TlPb15Se16 [Im-3m] by r2SCAN+rVV10 → computed E_gap 0.00 eV
BaHfSeS2 [P4/mmm] by r2SCAN+rVV10 → computed E_gap 0.81 eV
Ru2RhAl3 [Cmmm], in the unit cell of Ru2NiAl3 by HISS → computed E_gap 0.00 eV
Ni5Ag [P4/mmm], on the lattice of Ni5Cu by optB88-vdW → computed E_gap 0.00 eV
Ba2SiP2 [P21/c] by HSE → computed E_gap 0.80 eV
YAlSe3 [R3m] by DD-RSH-CAM → computed E_gap 2.34 eV
Mn2GeO4 [Pnma] by HSE → computed E_gap 2.89 eV
SrY2F8 [C2/m] by HSE → computed E_gap 9.41 eV
PdBr [R-3m] by optB86b-vdW → computed E_gap 0.00 eV
C8H6F8N4O8 [P21/c] by HSE → computed E_gap 5.74 eV
CdBiAs [P3m1] by HSE → computed E_gap 0.00 eV
CaGd4O7 [P-1] by HSE → computed E_gap 5.30 eV
GdCoOs [Imma] by HSE → computed E_gap 0.00 eV
Sr4As3 [Pbam] by HSE → computed E_gap 1.19 eV
MgGa2SiN4 [Pmm2] by HSE → computed E_gap 2.87 eV
LiBaTmTe3 [Cmcm] by HSE (remark: 4f levels left out) → computed E_gap 1.53 eV
Rb2Cs2Au8As3P [C222] by GGA-PBEsol → computed E_gap 0.77 eV
Ag4LiI5 [R-3m], in the unit cell of Na4LiI5 by HISS+SOC → computed E_gap 2.59 eV
VMoSe2S2 [P-6m2] by HSE → computed E_gap 0.00 eV
ScAgO2 [P63/mmc], at a pressure of 8 GPa by GW (G₀W₀@r2SCAN) → computed E_gap 3.74 eV [measured: ScAgO2 (R-3m) at ambient pressure: optical gap 3.8 eV (powder, diffuse reflectance)]
NaYSeTe [I212121], +1.6% biaxial strain in the (001) plane, other dimensions held by HSE → computed E_gap 3.05 eV
tetragonal zirconium oxide, sheared by +2.25% between the [001] and [110] axes by HSEsol → computed E_gap 5.66 eV [measured: unstrained ZrO2 (tetragonal, P42/nmc): band gap 5.8 eV]
Be2SiCN4 [I212121] by DD-RSH-CAM → computed E_gap 5.99 eV
LiNbSiO5 [C2/c] by HSE → computed E_gap 4.56 eV